Computed values

* BaGaGeH (P3m1): HSE06 theoretical band gap 0.9 eV
* Be2PdS3 (P42/mmc): an optimally tuned hybrid with spin-orbit coupling theoretical band gap 2.7 eV
* CaCd2As2 (P-3m1): PBE+D3(BJ) theoretical band gap 0.4 eV
* Ba3CaBr8 (P-43m): HSE06 theoretical band gap 5.5 eV
* TaVC (P3m1): AM05+SOC theoretical band gap 0.0 eV
* Mo3C2 (Cmcm): r2SCAN theoretical band gap 0.0 eV; vs measured: Mo3C2 (complex hexagonal, P63/mmc): band gap = 0 eV (a metal, no gap)
* ellisite (Tl3AsS3): PBE theoretical band gap 1.2 eV
* NaCl-type SrTe, at 1 GPa: HSE06 theoretical band gap 2.3 eV; vs measured: SrTe (Fm-3m) at ambient pressure: smallest direct gap = 3.6 eV (optical spectroscopy)
* WMoSe4 (P-6m2): HSE06 theoretical band gap 1.6 eV; vs measured: Mo0.5W0.5Se2 (monolayer, P63/mmc): optical gap = 1.57 eV (monolayer, 300 K, photoluminescence)
* RbAuPo (P63/mmc): r2SCAN theoretical band gap 0.0 eV
* AlB2-type NbB2 (P6/mmm): SCAN theoretical band gap 0.0 eV; vs measured: band gap = 0 eV (a metal, no gap)
* BeTe (F-43m), at 0.5 GPa: HSEsol theoretical band gap 2.5 eV; vs measured: BeTe (F-43m) at ambient pressure: band gap = 2.8 eV
* AgSbSe2 (P3m1), at 6 GPa: HSE06 theoretical band gap 0.4 eV; vs measured: AgSbSe2 (Fm-3m) at ambient pressure: band gap = 0.58 eV (298 K)
* TiTa2O7 (I-4m2): HSE06 theoretical band gap 3.2 eV
* KHf2(AsO4)3 (R-3c): r²SCAN+rVV10 theoretical band gap 5.0 eV
* AgI (P-3m1): HSE06 theoretical band gap 2.6 eV; vs measured: AgI (phase not stated): band gap = 2.8 eV (298 K)